{"compound": "MnNi3", "space_group": "P63/mmc", "method": "DFT (r2SCAN)", "unscreened plasma energy of the conduction electrons [eV]": 5.43, "plasmonic figure of merit −ε′/ε″ at 633 nm": 0.09, "absorptance averaged over the solar spectrum in the opaque limit [%]": 37, "visible transmittance T_vis at a film thickness of 10 nm [%]": 19, "width of the photon-energy range with hyperbolic dispersion [eV]": 0.00, "⟨ε2^inter⟩ (800–2500 nm)": 30}
{"compound": "Ga2SiS5", "space_group": "P21/c", "method": "r2SCAN+rVV10", "mass density [g/cc]": 3.14, "E_hull (compound itself excluded from the hull) [meV/atom]": 19, "cohesive energy [eV/atom]": 4.06}
{"compound": "NaTlCd2O4", "space_group": "I4/mmm", "method": "DFT (r2SCAN)", "average Na Bader charge [e]": 0.86, "average Tl Bader charge [e]": 1.50, "average Cd Bader charge [e]": 1.25, "average O Bader charge [e]": -1.22}
{"compound": "Y3Ni2Rh7", "space_group": "R-3m", "method": "DFT (r2SCAN)", "principal component of the electric field gradient at the nickel site [×10²¹ V/m²]": 1.64, "Ni-site field-gradient asymmetry parameter": 0.00, "magnitude of the Ni quadrupole coupling constant [MHz]": 6.42, "highest ν_NQR(Ni) [MHz]": 3.21}
{"compound": "Ba4In2Te2Se5", "space_group": "P4/mbm", "system": "Ag atom occupying an In lattice site", "method": "the study of a defect (r2SCAN+rVV10, against HSE06's band edges)", "defect formation enthalpy at mid-gap EF under the growth conditions most favourable to the defect [eV]": 0.28}
{"compound": "C16H8BrClF3NO", "space_group": "P-1", "method": "r2SCAN+rVV10", "convex hull distance ΔE_hull [meV/atom]": 292, "cohesive energy [eV/atom]": 5.27, "mass density [g/cc]": 1.91}
{"compound": "IrGe", "space_group": "C2/m", "method": "hybrid DFT (HSE06)", "ΔEf [eV/atom]": -0.34, "expt.": "IrGe (Pnma): formation enthalpy = -66.21 kJ/mol (direct synthesis calorimetry)"}
{"compound": "Ga3VO7", "space_group": "R3m", "method": "DFT (r2SCAN)", "linear pressure coefficient of Eg [meV/GPa]": 7.2, "calculated band gap volume deformation potential [eV]": -1.10, "calculated change in the smallest direct energy gap per unit volumetric strain [eV]": -1.18, "hydrostatic bulk modulus [GPa]": 152}
{"compound": "Sc8AsTe4Se3", "space_group": "R-3m", "method": "DFT (r2SCAN)", "D(EF) with spin-orbit interaction [per eV per atom]": 0.48}
{"compound": "Nd(SO4)(OH)", "space_group": "P21/c", "system": "F on O's site, site 4e at 0.24 0.59 0.04", "method": "r2SCAN with HSE06 band edges", "remark": "4f levels left out", "(+/-) transition level above the valence band [eV]": 4.97, "(+/-) transition level below the conduction band [eV]": 2.42}
{"compound": "cubic SrF2 (110) on a trigonal SiO2 (01-11) substrate", "method": "r2SCAN+rVV10", "shortest interfacial contact distance [Å]": 1.59}
{"compound": "Cu2ZnGeSe2S2", "space_group": "Pmn21", "method": "DFT (r2SCAN)", "magnitude of the Zn quadrupole coupling constant [MHz]": 3.64, "highest ν_NQR(Zn) [MHz]": 1.08, "principal component of the electric field gradient at the germanium site [×10²¹ V/m²]": 0.88, "Ge-site field-gradient asymmetry parameter": 0.81, "magnitude of the Ge quadrupole coupling constant [MHz]": 4.15, "highest ν_NQR(Ge) [MHz]": 0.654}